Computed values

r²SCAN+SOC run on chalcopyrite ZnSnN2, negative charge carriers (e⁻) (remark: The undoped crystal's own electrons and holes change the coefficient by 10 μV/K or more up to 10¹⁸ per cm³ at 600 K and up to 10¹⁸ at 900 K, and the second set's often at heavier doping and lower temperature too. Those values hang on the gap, and on giving electrons and holes the same relaxation time. r2SCAN usually makes a gap too narrow. HSE06 gives these bands a gap of 1.18 eV) finished: Seebeck coefficient (1e+18 cm⁻³ doping, 900 K) = -152 μV/K, Seebeck coefficient (1e+19 cm⁻³ doping, 900 K) = -137 μV/K
HSE run on MgAgCl3 (#148) finished: calculated direct band gap = 4.660 eV
r²SCAN run on LuScH2O2 (#115) finished: density = 6.66 g/cc, energy relative to competing phases = 34 meV per atom, cohesive energy of the solid = 5.54 eV/atom
rMS-RPBEl run on Ti2MoAlC2 (#156) (remark: doubtful: it includes the strain energy of another functional's geometry) finished: enthalpy of formation = -0.62 eV/atom
r²SCAN run on GaSb-I finished: rigidity modulus = 35 GPa, elastic modulus = 85.7 GPa [experimental value: shear modulus = 34 GPa (polycrystal, 298 K), Young's modulus = 88 GPa (zincblende, isotropic polycrystal average)]
r²SCAN+rVV10 run on Rb2NiS2 (Immm) finished: number of 4p electrons per rubidium atom in filled states = 6.0, band center ε_4p − E_VBM of occupied Rb states = -11.77 eV, number of 3d electrons per nickel atom in filled states = 8.8, band center ε_3d − E_VBM of occupied Ni states = -1.36 eV, number of 3p electrons per sulfur atom in filled states = 5.0, band center ε_3p − E_VBM of occupied S states = -2.97 eV
r²SCAN+SOC run on MgSnTe2 (#166), negative charge carriers (e⁻) (remark: The undoped crystal's own electrons and holes change the coefficient by 10 μV/K or more up to 10²⁰ per cm³ at 300 K, up to 10²⁰ at 600 K and up to 10²⁰ at 900 K, and the second set's often at heavier doping and lower temperature too. Those values hang on the overlap, and on giving electrons and holes the same relaxation time. r2SCAN can close a real gap. HSE06 gives these bands no gap) finished: Seebeck coefficient (1e+18 cm⁻³ doping, 300 K) = -65 μV/K, Seebeck coefficient (1e+19 cm⁻³ doping, 300 K) = -76 μV/K, Seebeck coefficient (1e+20 cm⁻³ doping, 300 K) = -98 μV/K, Seebeck coefficient (1e+21 cm⁻³ doping, 300 K) = -33 μV/K
r²SCAN+U run on (VO)2P2O7 (#60) finished: effective mass of holes in the a direction = 11 m_e, hole eff. mass (b direction) = 46 m_e
r²SCAN run on YNiZnGe2 (#119) finished: light transmittance τ_v of a 10 nm layer = 30 %, energy width ΔE of the hyperbolic window = 0.07 eV, interband ε_2 averaged over 800–2500 nm = 29
r²SCAN run on CuSc2B4O10 (#14), calculated at 600 K finished: κ_lat (a axis) = 4.0 W m⁻¹ K⁻¹, b-direction phonon thermal conductivity k_ph = 3.9 W m⁻¹ K⁻¹, κ_lat (c axis) = 5.1 W m⁻¹ K⁻¹
r²SCAN run on Hf2Zr2As (#164) finished: density = 9.169 g/cc, mean nearest-neighbour distance = 2.845 Å, length of lattice vector a = 3.424 Å, c-axis length = 10.96 Å, average nearest-neighbor distance at the 6-coordinate As site = 2.663 Å
r²SCAN run on Zn(OH)2 (#19) finished: volume per atom = 10.4 Å3/atom [experimental value: volume = 10.69 Å³/atom (diffraction)]
HSE run on NiCoFeF6 (#102) finished: calculated smallest direct band-gap energy E_g,dir = 3.60 eV
r²SCAN run on filled skutterudite LaFe4P12, (100) face, top layer LaP4, then 4 P finished: WF = 4.23 eV
r²SCAN+rVV10 run on TlAgPb2Cl6 (R3) finished: mean Bader effective charge Q_B of Tl = 0.74 e, mean Bader effective charge Q_B of Ag = 0.63 e, mean Bader effective charge Q_B of Pb = 1.34 e, mean Bader effective charge Q_B of Cl = -0.68 e
r²SCAN+U run on BiCu2O3 (#12) finished: mean Bader effective charge Q_B of Bi = 1.91 e, mean Bader effective charge Q_B of Cu = 0.81 e, mean Bader effective charge Q_B of O = -1.18 e